DFT results

crystal  symmetry  system  experimental value  method  calculated band gap [eV]
2H-SnS2  -  +0.5% biaxial strain parallel to (0001)  unstrained SnS2 (2H polytype, hexagonal layered, P-3m1): band gap = 2.25 eV (single crystal, 300 K, FTIR optical absorption)  r2SCAN0  2.87
Lu4In2O9  C2/m  -  -  HSE  3.88